Calculated properties

VWMn2 (P4/mmm) | r²SCAN | ΔH_f: 0.04 eV atom⁻¹
C6H11N3 (C2/c), V_N defect, at (0.22, 0.03, 0.06), Wyckoff 8f | r2SCAN+rVV10 with HSE06 band edges | (+/−) CTL above the VBM: 3.06 eV | (+/−) CTL below the CBM: 2.31 eV
L21 Ni2TaAl | r²SCAN | density of states at the Fermi level with spin-orbit coupling: 0.53 per eV per atom | atomization energy per atom with SOC: 5.53 eV atom⁻¹
IrNiO4, (010) slab, ~12 Å thick ({110} of the parent tetragonal lattice), outermost O replaced by N | PBEsol+DMFT | largest lasting magnetic moment of any d shell in the paramagnetic regime: 1.357 Bohr magnetons | largest instantaneous d-electron local moment: 1.624 Bohr magnetons
Na2Mn2CrO6 (C2) | r2SCAN+U | m_e* at 17° from a: 3.5 m0 | conduction-band effective mass at 17° from the normal to the (001) plane: 5.5 m0 | electron effective mass along the b axis: 26 m0
Zr13S24 (P-1) | r²SCAN (remark: metallic, and in good metals electrons carry most of the heat) | B/G ratio: 1.42 | compressional wave velocity: 4.51 km/s | transverse sound velocity: 2.72 km/s | Debye velocity: 3.01 km/s | Debye temperature θ_D: 315 K | minimum lattice thermal conductivity κ_min: 0.69 W m-1 K-1
TmCd2 (P6/mmm) | r²SCAN | NN Cd–Cd separation: 2.81 Å | nearest-neighbour Tm–Cd distance: 3.29 Å
CoFeAlO4 (P4_1) | r2SCAN+U | E_hull: 20 meV/atom | density: 4.89 g cm⁻³
NaNbO3 (Pna2_1) | HSE06 | calculated energy band gap: 3.88 eV; vs experiment: NaNbO3 (perovskite, Pbcm): band gap 3.3 eV
C6H5NO5S (P-1) | r2SCAN+rVV10 | nearest-neighbour O–S distance: 1.45 Å
FeNi2O4 (Fd-3m), Mg_Ni defect, 25% Mg-doped | r²SCAN (remark: doubtful: two programs disagree under PBEsol) | a: 8.241 Å | volume change per atom: 0.168 %
Sr2TiPd3Sb4 (P-4m2) | r²SCAN | density of states at the Fermi level with spin-orbit coupling: 0.29 per eV per atom
ZrFeCo4 (F-43m), V_Fe^{×} defect, 24-atom cell, μ_i = μ_i(pure element) | HSE06 (remark: doubtful: it includes the strain energy of another functional's geometry) | formation energy: 1.97 eV
HgS2O7 (P2_1/c) | r²SCAN | VB1–VB2 splitting: 0.00 eV
TiH2(112) (I4/mmm) on top of GeSe(100) (Pnma) | r2SCAN+rVV10 (remark: this method failed a lab check: work of separation) | work of separation: 1.07 J/m^2
BaYAgSe2S (Cmcm), holes | r2SCAN with spin–orbit coupling | maximum PF/τ at 300 K: 4.7 ×10¹⁰ W/(m K² s) | maximum PF/τ at 600 K: 17 ×10¹⁰ W/(m K² s) | maximum PF/τ at 900 K: 31 ×10¹⁰ W/(m K² s)
CrMnSi2 (P2_1), (110)-oriented surface | r²SCAN | γ_surf: 2.00 J/m^2
CaSiN2 (Pna21) | HSE06 | calculated lowest direct bandgap: 4.89 eV | calculated band gap with SOC: 4.81 eV; vs experiment: CaSiN2 (Pbca): optical gap 4.5 eV (at an unstated temperature, by diffuse reflectance); CaSiN2 (orthorhombic, Pbca): optical gap 4.16 eV (powder, diffuse reflection spectrum)
Sn2As2Te5 (P-3m1), V_Te defect, 2d position, fractional coordinates 1/3, 2/3, 0.42 | r2SCAN+rVV10 with HSE06 band edges (remark: further charges may be stable) | (2+/0) CTL above the VBM: 0.08 eV | (2+/0) CTL below the CBM: 0.21 eV
Co2MnSi(110) (Fm-3m) on top of YScO3(100) (Pnma) | r2SCAN+rVV10 (remark: this method failed a lab check: work of separation) | work of separation: 1.75 J/m^2
YSnRuO6 (P-31c), double counting: following, bands: pbesol, kelvin: 600 | PBEsol+DMFT at 600 K, paramagnetic | PM-phase electronic gap within DMFT: 1.2 eV | largest long-time local moment (z component, paramagnetic DMFT): 2.43 Bohr magnetons | maximum DMFT instantaneous local moment √⟨m_z²⟩: 2.73 Bohr magnetons
Mo2N (Pmmn) | r²SCAN | mean atomic volume: 11.9 Å^3/atom; vs experiment: Mo2N (I41/amd): volume 11.76 Å³/atom (diffraction)
Ca6HfS8 (Fm-3m), V_Ca^{×} defect, 30-atom cell, μ_i = μ_i(pure element) | PET-OMat-S (machine-learned potential) | formation energy: 6.86 eV
BN (F-43m), Be on B's site | r2SCAN with HSE06 band edges (remark: further charges may be stable) | (0/−) CTL above the VBM: 0.62 eV | (0/−) CTL below the CBM: 5.18 eV; vs experiment: BN (cubic, F-43m): defect level above the valence band 0.23 eV (single crystal, for Be, 298 to 873 K, acceptor, activation energy from resistance slope, resistance vs temperature); BN (zinc blende, F-43m): defect level above the valence band 0.3 eV (for Be, acceptor, activation energy, electrical measurements)
ScPd2Zn3 (P6/mmm), (11-20)-oriented surface, terminated by 2 Zn, with ScPd2Zn beneath | r²SCAN | workfunction: 4.24 eV
L12 CrCo3 (Pm-3m) | HSE06 (remark: doubtful: the cells may be in different spin or electronic states, so their differences needn't come from the stated change) | total magnetic moment per atom: 0.22 μB per atom
Pd5Pt5Au2 (P-1) | r²SCAN | ΔH_f: -0.01 eV atom⁻¹
RuSiON5H12F7 (Pc) | r2SCAN+rVV10 | m_e* at 8° from a: 16 m0
zinc-blende ZnSe, Se_Zn defect | r2SCAN with HSE06 band edges | E_ZPL (electron capture, initial charge +1): 1.74 eV | relaxation energy E_rel (electron capture, initial charge +1): 0.41 eV | average vibrational quantum for electron capture by a centre of charge +1: 22 meV | classical barrier for nonradiative electron capture in the +1 charge state: 1.08 eV | emission peak energy for radiative electron capture in charge state +1: 1.33 eV | full width at half maximum of the emission band at 300 K for electron capture at charge +1: 0.35 eV
1:2 ordered perovskite Ba3MgNb2O9, (01-12)-oriented surface, terminated by half a layer of O, with BaNbO beneath, from the bulk band edges | r²SCAN | surface IP: 5.70 eV
C7H6FN3O4S2 (P1), ε_biax = +2.4% in the (001) plane | HSE06+BSE | E_b (lowest direct exciton): 1.750 eV | photon energy of the first optically allowed exciton resonance: 3.192 eV | BSE refractive index at 589 nm: 1.852
Ba3MgPtO6 (R-3c), evaluated at temperature T = 300 K | r²SCAN | size of cubic forces relative to harmonic forces in per cent for classical thermal motion: 16 | % of heat-carrying phonon scattering from 4ph processes: 5 | Wigner coherence term as a percentage of total κ_L: 7